Computed values

Task: estimate the PET-OMAD-S (machine-learned potential) result for Ga5AlN2As4 (Cm).
Answer: volume 18.3 Å³/atom

Task: estimate the r²SCAN result for Sr3Cu4Ag2 (C2/m).
Answer: field gradient Vzz (Ag) 8.70 ×10²¹ V/m² and field gradient's asymmetry (Ag) 0.17

Q: What does r2SCAN+rVV10 with HSE06 band edges give for Sn on In's site in ZnInGeAs3 (Cm) (in the growth that favours it most)?
A: The formation energy with Fermi level in mid gap is -0.03 eV.

Q: What does r²SCAN give for La2AgAl3 (P63/mmc)?
A: The electrons per atom (filled shells, La 5d) is 2.4, the band centre from the Fermi level (filled shells, La 5d) is -1.93 eV, the electrons per atom (filled shells, La 4f) is 0.2, the band centre from the Fermi level (filled shells, La 4f) is -1.29 eV, the electrons per atom (filled shells, Ag 4d) is 9.7 and the band centre from the Fermi level (filled shells, Ag 4d) is -5.23 eV.

Task: estimate the r2SCAN with spin–orbit coupling result for Zr3Fe5Co3Al (R3m).
Answer: magnetic anisotropy constant -0.40 MJ/m³ and spin magnetisation 0.90 T

Task: estimate the GGA-PBEsol result for gadolinium scandium oxide (GdScO3) (Pnma) (uniaxial strain ε = -3% along [001]).
Answer: lattice constant a 5.765 Å, lattice constant b 7.986 Å, lattice constant c 5.283 Å, density 6.833 g/cm³, mean distance to the nearest neighbour 2.104 Å and shortest distance from Gd to its first shell of neighbours 2.228 Å
As measured, GdScO3 (orthorhombic perovskite, Pnma) has a = 5.481, c = 7.929 Å (Pbnm setting, on the paper's own axes). As measured, unstrained GdScO3 (perovskite, Pnma) has a density of 6.638 g/cm³ (from unit-cell volume).

Q: What does GGA-PBEsol give for A15 trimolybdenum silicide (Pm-3n)?
A: The lowest optical phonon at the zone centre (negative if imaginary) is 146.3 cm⁻¹.

Task: estimate the GGA-PBEsol result for HfSn2GeO8 (Cmmm).
Answer: lowest optical phonon at the zone centre (negative if imaginary) 84.12 cm⁻¹, mean electronic relative permittivity 4.686, mean lattice thermal conductivity at 300 K 15.61 W/(m K), mean lattice thermal conductivity at 300 K with a single isotope of each element 15.91 W/(m K) and long-wavelength refractive index (mean over directions) 2.165

Q: What does r2SCAN+rVV10 give for K3RuBr6 (P21/c)?
A: The mean spins with what they induce (Ru) is 1 μB.

Q: What does r2SCAN+rVV10 give for Y2ScZrSb2 (Immm)?
A: The mean Bader charge (Y) is 1.48 e, the mean Bader charge (Sc) is 1.15 e, the mean Bader charge (Zr) is 0.19 e and the mean Bader charge (Sb) is -2.15 e.

Q: What does optB88-vdW give for a neutral Sb vacancy (5-fold site) in CaSb3 (C2/m) (32-atom cell)?
A: The density of states within about 0.4 eV of the Fermi level is 0.249 states/eV per atom.

Q: What does r2SCAN with spin–orbit coupling give for conduction-band electrons in tin(II) phenylphosphonate (C6H5O3PSn) (Cc)?
A: The Seebeck coefficient at 300 K (doping 1e+18 per cm³) is -680 μV/K, the Seebeck coefficient at 300 K (doping 1e+19 per cm³) is -482 μV/K, the Seebeck coefficient at 300 K (doping 1e+20 per cm³) is -287 μV/K and the Seebeck coefficient at 300 K (doping 1e+21 per cm³) is -111 μV/K.